With HSE06, we obtain for Hf2ON2 (P1) a calculated minimum direct energy gap of 3.17 eV, a calculated energy gap including spin-orbit interaction of 3.13 eV and a calculated direct band gap with SOC of 3.17 eV.
With HSE06, we obtain for BaAlBO$_{3}$F$_{2}$ (P6$_{3}$/m) a calculated minimum direct energy gap of 8.52 eV and a calculated energy gap including spin-orbit interaction of 8.30 eV. As measured, BaAlBO3F2 (P-62c) has an optical gap of 7.52 eV (UV absorption edge).
Calculations on NpAc$_{2}$Rb$_{3}$S$_{6}$ (C2/m) with r2SCAN+rVV10 yield a calculated minimum direct energy gap of 1.41 eV and a calculated energy gap including spin-orbit interaction of 1.15 eV.
Calculations on FeCaBaN$_{2}$ (C2/m) with HSE06 yield a calculated minimum direct energy gap of 1.73 eV.
Calculations on Au$_{3}$AgS$_{2}$ (R$\bar{3}$m) with HSE06 yield a calculated minimum direct energy gap of 2.37 eV, a calculated energy gap including spin-orbit interaction of 1.98 eV and a calculated direct band gap with SOC of 1.98 eV.
Calculations on AlAuSe$_{2}$ (C2) with HSE06 yield a calculated minimum direct energy gap of 2.65 eV, a calculated energy gap including spin-orbit interaction of 2.39 eV and a calculated direct band gap with SOC of 2.51 eV.
With r2SCAN+rVV10, we obtain for LiN$_{2}$H$_{8}$B (Cc) a calculated minimum direct energy gap of 6.46 eV.
Calculations on orthorhombic V$_{2}$O$_{5}$ (Pmmn) with HSE06 yield a calculated minimum direct energy gap of 3.62 eV. Experimentally, V2O5 (Pmmn) has a smallest direct gap of 2.3 eV (powder, diffuse reflectance).